Computed values

tetragonal IrRu₂Ti₃ (space group #139), biaxial ε∥ = +1.2%, (001) plane | PBEsol+DMFT | electronic heat capacity coefficient γ 12.066 mJ/(mol K²)
NbMo3S7Se (space group Cm) | PBEsol+DMFT | electronic heat capacity coefficient γ 7.07 mJ/(mol K²)
hexagonal C₂PbSeTi₄ (space group #187), using the Zr₄PbC₂Se cell parameters | PBEsol+DMFT | electronic heat capacity coefficient γ 13.872 mJ/(mol K²)
rhombohedral NiYZn₄ (space group #160) | PBEsol+DMFT | electronic heat capacity coefficient γ 8.580 mJ/(mol K²)
monoclinic Co₇Nb₂ (space group #12) | PBEsol+DMFT | electronic heat capacity coefficient γ 60.966 mJ/(mol K²)
Heusler Co₂GaNb | PBEsol+DMFT | electronic heat capacity coefficient γ 26.556 mJ/(mol K²)
ScCo2 (space group Fd-3m) | PBEsol+DMFT | electronic heat capacity coefficient γ 9.924 mJ/(mol K²) [experiment: Sommerfeld coefficient 18.39 mJ/(mol K²) (zero field, at 0 K, low-temperature heat capacity)]
CrCu3Se4 (space group P-43m) | PBEsol+DMFT (remark: doubtful: differences from other cells or methods may come from unequal k-meshes, smearings or other settings) | electronic heat capacity coefficient γ 62.128 mJ/(mol K²)
orthorhombic VW(100) surface (space group #65), film thickness 4.6 Å | PBEsol+DMFT | electronic heat capacity coefficient γ 10.334 mJ/(mol K²)
tetragonal NiRuW₂ (space group #123) | PBEsol+DMFT | electronic heat capacity coefficient γ 6.168 mJ/(mol K²)
rhombohedral F₃Li₃MoSe₃ (space group #146) | PBEsol+DMFT | electronic heat capacity coefficient γ 2.37 mJ/(mol K²)
rhombohedral HgSe₂Ti (space group #160) | PBEsol+DMFT | electronic heat capacity coefficient γ 3.288 mJ/(mol K²)
cubic AlCr₄Mo (space group #216), +1.5% [110] uniaxial strain | PBEsol+DMFT | electronic heat capacity coefficient γ 10.962 mJ/(mol K²)
ScPdSi (space group P-62m) | PBEsol+DMFT | electronic heat capacity coefficient γ 4.083 mJ/(mol K²) [experiment: ScPdSi (Pnma): Sommerfeld coefficient 4.89 mJ/(mol K²) (from 1.9 to 6 K, from the heat capacity, on a polycrystal)]
CrB-type BV (space group #63) | PBEsol+DMFT | electronic heat capacity coefficient γ 1.824 mJ/(mol K²)
MoNi3 (space group Pmmn) | PBEsol+DMFT | electronic heat capacity coefficient γ 10.144 mJ/(mol K²)
tetragonal HfInNbZn (space group #99) | PBEsol+DMFT | electronic heat capacity coefficient γ 5.552 mJ/(mol K²)
orthorhombic La₂NiZn (space group #38), biaxial ε∥ = -1.5%, (001) plane | PBEsol+DMFT | electronic heat capacity coefficient γ 10.876 mJ/(mol K²)
VTaGe4 (space group C2/m) | PBEsol+DMFT | electronic heat capacity coefficient γ 5.802 mJ/(mol K²)
trigonal OsV₂ (space group #164) | PBEsol+DMFT | electronic heat capacity coefficient γ 5.043 mJ/(mol K²)
rhombohedral AuINi₂O₆ (space group #146) | PBEsol+DMFT | electronic heat capacity coefficient γ 27.22 mJ/(mol K²)
MnP-type SV | PBEsol+DMFT | electronic heat capacity coefficient γ 7.630 mJ/(mol K²)
BaRhSi (space group P213), -3% biaxial strain in the (110) plane | PBEsol+DMFT | electronic heat capacity coefficient γ 5.835 mJ/(mol K²)
tetragonal Ge₃Mo₅ (space group #140) | PBEsol+DMFT | electronic heat capacity coefficient γ 12.680 mJ/(mol K²)
rhombohedral PdPt₂Sb₂ (space group #166), -2% [112̄0] uniaxial strain | PBEsol+DMFT | electronic heat capacity coefficient γ 4.245 mJ/(mol K²)
FeAlGe (space group P4/nmm), (001) surface, 10.9 Å film | PBEsol+DMFT | electronic heat capacity coefficient γ 5.259 mJ/(mol K²)
tetragonal IrRhTaZn (space group #119) | PBEsol+DMFT | electronic heat capacity coefficient γ 2.756 mJ/(mol K²)
PdPt2AsTe (space group P21/m) | PBEsol+DMFT | electronic heat capacity coefficient γ 4.885 mJ/(mol K²)
tetragonal Fe₈Ge₄Li₃Zn (space group #139) | PBEsol+DMFT | electronic heat capacity coefficient γ 270.1 mJ/(mol K²)
hcp Co, strained +3% in shear between [11̄00] and [0001] | PBEsol+DMFT | electronic heat capacity coefficient γ 12.88 mJ/(mol K²) [experiment: unstrained Co (hex, P63/mmc): Sommerfeld coefficient 4.7 mJ/(mol K²)]
Mo (space group Im-3m), -1.2% uniaxial strain along [001] | PBEsol+DMFT | electronic heat capacity coefficient γ 1.523 mJ/(mol K²) [experiment: unstrained Mo (Im-3m): Sommerfeld coefficient 1.83 mJ/(mol K²) (natural isotopic composition)]
tetragonal AgCoV₄ (space group #123), using the Ti₄CoAg cell parameters | PBEsol+DMFT | electronic heat capacity coefficient γ 62.34 mJ/(mol K²)